Computed values

Within r²SCAN, LaRu4Sb12 (Im-3) is found to have a shear modulus of 56.6 GPa, a Young's modulus of 144 GPa, a Poisson ratio of 0.27, a density of 8.18 g/cm³, a hydrostatic bulk modulus of 104 GPa and a universal anisotropy index of 0.37. In the lab, LaRu4Sb12 (Im-3) shows a bulk modulus of 98 GPa. Ba₂CuO₂I (P2₁/m, monoclinic) was studied in HSE06, where its electronic permittivity equals 3.54, its refractive index equals 1.88, its birefringence equals 0.048, its reflectance below the gap equals 0.093 and its electronic polarisability equals 18.3 Å³ per formula unit. Within MGGAC, Fe₄IrAl₅ (P4/mmm, tetragonal) (biaxially strained by +0.8% in the (001) plane) is found to have a net magnetic moment of 0.77 μB/atom. Cl on S's site in Pt2SnS6 (C2/m) (site 4i at 0.33 0 0.9) was studied in r2SCAN+rVV10 with HSE06 band edges (remark: further charges may be stable), where its zero phonon line (hole capture at charge 0) equals 1.30 eV, its relaxation energy (hole capture at charge 0) equals 0.54 eV, its mean phonon energy (hole capture at charge 0) equals 26 meV, its lower bound on the Huang Rhys factor (hole capture at charge 0) equals 20.4, its classical barrier to nonradiative capture (hole capture at charge 0) equals 0.28 eV and its emission peak if radiative (hole capture at charge 0) equals 0.77 eV. RbYO₂ (R-3m, rhombohedral) was studied in r2SCAN+rVV10, where its density equals 5.08 g/cm³, its energy above competing phases equals -133 meV/atom and its cohesive energy equals 5.74 eV/atom. P6₃/mmc Zr(10-10)/Pna2₁ CdP₂(100) was studied in r2SCAN+rVV10, where its shortest distance across equals 2.48 Å and its interface dipole equals 0.0165 eV. Ta₃Nb₄Pd (Pmmm, orthorhombic) was studied in r²SCAN, where its width of hyperbolic range equals 0.00 eV and its mean interband ε2 from 800 to 2500 nm equals 65. A neutral barium vacancy (V_Ba) (12-fold site) in Ba₂Ta₂O₇ (Cmcm, orthorhombic) (44-atom supercell, referenced to the pure elements) was studied in vdW-DF-cx (remark: doubtful: it includes the strain energy of another functional's geometry), where its formation energy equals 9.64 eV. LiFeF₆ (R-3, rhombohedral) ([0001]–[11-20] shear strain: +1.8%) was studied in HSE06, where its lowest optical phonon at the zone centre (negative if imaginary) equals 70.05 cm⁻¹. Na₂PdC₂ (P-3m1, trigonal) was studied in r2SCAN with spin–orbit coupling (remark: The undoped crystal's own electrons and holes change the coefficient by 10 μV/K or more up to 10¹⁹ per cm³ at 900 K, and the second set's often at heavier doping and lower temperature too. Those values hang on the gap, and on giving electrons and holes the same relaxation time. r2SCAN usually makes a gap too narrow. HSE06 gives these bands a gap of 1.49 eV), where its undoped conductivity over relaxation time (a, 600 K) equals 0.0011 ×10¹⁸ per Ω m s, its undoped conductivity over relaxation time (a, 900 K) equals 0.046 ×10¹⁸ per Ω m s, its undoped conductivity over relaxation time (c, 600 K) equals 0.0038 ×10¹⁸ per Ω m s and its undoped conductivity over relaxation time (c, 900 K) equals 0.15 ×10¹⁸ per Ω m s. Within HSE06, BaSrHfS4 (Cmmm) (-0.5% biaxial strain in the (001) plane) (remark: doubtful) is found to have a hole mass (harmonic mean over directions) of 0.812 m_e. Within r2SCAN+rVV10, a 2D slab of Sb₂S₃ (P2₁/m, monoclinic) (layer count 2) is found to have a cleavage energy of 0.39 J/m2. Cd₃TeS₂ (Fdd2, orthorhombic) was studied in r2SCAN+rVV10, where its electrons per atom (filled shells, Cd 4d) equals 10, its band centre from the valence band top (filled shells, Cd 4d) equals -7.99 eV, its electrons per atom (filled shells, Te 5s) equals 1.9, its band centre from the valence band top (filled shells, Te 5s) equals -10.49 eV, its electrons per atom (filled shells, Te 5p) equals 5.1 and its band centre from the valence band top (filled shells, Te 5p) equals -1.62 eV. Within HSE06, Li₃Ni₃MnO₈ (P-1, triclinic) is found to have a calculated band gap of 1.98 eV. Within BLYP, Cs₂LiAg₃F₆ (C2, monoclinic) (remark: doubtful: it includes the strain energy of another functional's geometry) is found to have a formation energy of -1.94 eV/atom. RbSrVBr₆ (P-31c, trigonal) was studied in r2SCAN+U+rVV10, where its field gradient Vzz (Rb) equals -0.58 ×10²¹ V/m², its field gradient's asymmetry (Rb) equals 0.00, its quadrupole coupling size (Rb) equals 1.88 MHz, its highest NQR line (Rb) equals 0.938 MHz, its field gradient Vzz (Sr) equals 3.34 ×10²¹ V/m² and its field gradient's asymmetry (Sr) equals 0.00. Within r2SCAN+rVV10, AuGeTe₄ (C2/m, monoclinic) is found to have a field gradient Vzz (Ge) of 1.60 ×10²¹ V/m², a field gradient's asymmetry (Ge) of 0.75, a quadrupole coupling size (Ge) of 7.58 MHz and a highest NQR line (Ge) of 1.20 MHz. Within r²SCAN, MgAu₃Zn₄ (Immm, orthorhombic) is found to have a colour CIELAB (L*) of 90, a colour CIELAB (a*) of 1, a colour CIELAB (b*) of 4 and a colour CIELAB (C*) of 4. Positive charge carriers (holes) in Ag₃Rh(PO₄)₂ (C2/m, monoclinic) was studied in HSE06 with spin–orbit coupling, where its highest power factor over relaxation time (300 K) equals 10 ×10¹⁰ W/(m K² s), its highest power factor over relaxation time (600 K) equals 23 ×10¹⁰ W/(m K² s) and its highest power factor over relaxation time (900 K) equals 28 ×10¹⁰ W/(m K² s). Within r2SCAN+rVV10, P6₃/mmc Ru(10-10)/Fm-3m GeTe(100) is found to have a shortest distance across of 2.44 Å and an interface dipole of 0.38 eV. Within r²SCAN, LuNiGe₂ (Immm, orthorhombic) is found to have a reflectance (450 nm) of 47 %, a reflectance (550 nm) of 51 %, a reflectance (633 nm) of 50 % and a reflectance (650 nm) of 50 %. Within PBEsol, HfNbTaTiC₄ (P-1, triclinic) (biaxially strained by -2.4% in the (100) plane) is found to have a volume of 10.6 Å³/atom. post-perovskite CaPtO₃ was studied in MS2, where its isotropic shear modulus equals 77.9 GPa, its isotropic Young's modulus equals 202 GPa, its isotropic Poisson's ratio equals 0.296, its elastic constant C11 equals 362 GPa, its elastic constant C12 equals 98.2 GPa and its elastic constant C13 equals 66.6 GPa. Fe3C (P6322) was studied in PBEsol, where its current weighted mean free path at 300 K equals 5.2 nm and its currents spin polarisation towards the majority equals 59 %. Within r2SCAN+rVV10, CaSn5Te6 (C2/m) is found to have a gap slope with pressure of -53.4 meV/GPa, a calculated gap slope with log volume of 2.44 eV, a calculated least direct gap slope with log volume of 2.44 eV and a hydrostatic bulk modulus of 45.8 GPa. Within r²SCAN, LuMoO₄Cl (P-1, triclinic) (remark: without LO-TO splitting) is found to have a highest zone-center phonon frequency of 968 cm-1. Within r²SCAN, Ca₂CdNpO₆ (R3, rhombohedral) is found to have an electron mass (in the ab plane) of 4.7 m_e and an electron mass (along c) of 6.3 m_e. Within r²SCAN, Hf₄Zr₅ (I4/mmm, tetragonal) is found to have a states at the Fermi level per eV per atom of its element (Hf 5d) of 1.08 and a states at the Fermi level per eV per atom of its element (Zr 4d) of 1.21. BaCa₃Ge₂ (Pmc2₁, orthorhombic) was studied in r²SCAN, where its shear modulus equals 19.2 GPa, its Young's modulus equals 48.5 GPa, its Poisson ratio equals 0.27, its density equals 3.62 g/cm³, its hydrostatic bulk modulus equals 34.2 GPa and its universal anisotropy index equals 0.28. Tl₂HgSiS₄ (I-42m, tetragonal) was studied in r2SCAN+rVV10 shifted to the HSE06 gap, where its calculated onset above band gap equals 0.74 eV, its onset of direct absorption at 10 per μm equals 2.62 eV, its direct absorption at 589 nm equals 0.049 per μm and its efficiency of an ideal solar cell 0.5 μm thick by direct absorption equals 9.9 %. melt-quenched amorphous Ag₁₄Te₈₆ (at.%) was studied in r2SCAN with HSE06's shift (remark: a learned potential made the glass), where its refractive index at 1550 nm equals 5.500. Ba₂Zn₅Al₃ (P-4m2, tetragonal) was studied in r²SCAN, where its states at the Fermi level per eV per atom of its element (Ba 5d) equals 1.08, its states at the Fermi level per eV per atom of its element (Zn 3d) equals 0.009 and its states at the Fermi level per eV per atom of its element (Al 3p) equals 0.44.